Simulation summary

crystal  symmetry  case  observed  theory  remark  result
Rb2ZnO2  I4/mmm, No. 139  -  -  r2SCAN+rVV10 with independent particles and HSE06's gap, at long wavelengths  -  long-wave birefringence by independent particles 0.180; long-wave refractive index by independent particles 1.70
Ge3As2Te6  R-3m, No. 166  -  -  r2SCAN+D4  -  volume 27.2 Å³ per atom
Cu (copper)  -  (001) plane strained biaxially by -2.25%  unstrained Cu (fcc, Fm-3m): resistivity = 1.68 μΩ cm (273 K)  GGA-PBEsol  -  resistivity at 300 K 1.6 μΩ cm
CsCl-type LaCd  Pm-3m, No. 221  -  -  DFT-LDA  -  density of states within about 0.2 eV of the Fermi level 1.250 states/eV per atom; mean Fermi velocity 3.504 10⁵ m/s; shear modulus (Hill average) 17.91 GPa; Young's modulus (Hill average) 48.52 GPa; elastic constant C11 63.05 GPa; elastic constant C12 51.98 GPa
K2BiO2Cl  P2/c, No. 13  -  -  HSE06+D3  -  net moment 0.00 μB per atom
Zr2TaSbN4  P-6m2, No. 187  -  -  MACE-MPA-0 (machine-learned potential)  -  lowest optical phonon at the zone centre (negative if imaginary) -75.52 cm⁻¹
NiCuAl2  P-6m2, No. 187  -  -  r²SCAN  doubtful  mean Fermi velocity 5.847 10⁵ m/s
Rh3Bi2Se2  C2/m  -  -  r²SCAN  -  energy of formation -0.37 eV per atom
Sb2STe2  R3m, No. 160  atomically thin sheet, number of layers: 3  -  PBE+D3(BJ)  -  cleavage energy 0.59 J/m²
B3 zinc(II) oxide  -  -  ZnO (P63mc): electron mass = 0.27 m_e (mean value)  WC  -  mean electron mass 0.12 electron masses
β1-NiZn  P4/mmm  -  volume = 12.19 Å³/atom (diffraction)  GGA-PBEsol  -  volume 11.5 Å³ per atom
Ru (ruthenium metal)  -  -  shear modulus = 172.6 GPa, Young's modulus = 414 GPa (hcp, 293 K, static), C11 = 562.6 GPa (hcp, single crystal, 298 K), C12 = 188 GPa (hexagonal, single crystal, 298 K)  GGA-PBEsol  -  density of states within about 0.2 eV of the Fermi level 0.763 states/eV per atom; mean Fermi velocity 6.996 10⁵ m/s; shear modulus (Hill average) 214.8 GPa; Young's modulus (Hill average) 534.8 GPa; elastic constant C11 627.9 GPa; elastic constant C12 208.8 GPa
ScPt  Cmcm, No. 63  -  ScPt (CsCl type, Pm-3m): band gap = 0 eV (a metal, no gap)  GGA-PBE  -  calculated band gap 0.00 eV
TaRe  P4/nmm, No. 129  -  -  LAK  -  density of states within about 0.2 eV of the Fermi level 0.585 states/eV per atom; mean Fermi velocity 3.633 10⁵ m/s
cesium silver bismuth chloride double perovskite  -  -  volume = 31.43 Å³/atom (293 K, diffraction)  CHGNet 0.3.0+D3(BJ) (machine-learned potential)  -  volume 31.2 Å³ per atom
MnS (manganese(II) sulfide)  P6_3/mmc, No. 194  -  MnS (Fm-3m): density = 4 g/cm³ (green form), cohesive energy = 185 kcal/mol (six-coordinate structure)  r²SCAN  -  density 4.24 g/cm³; energy above competing phases 30 meV/atom; cohesive energy 4.18 eV/atom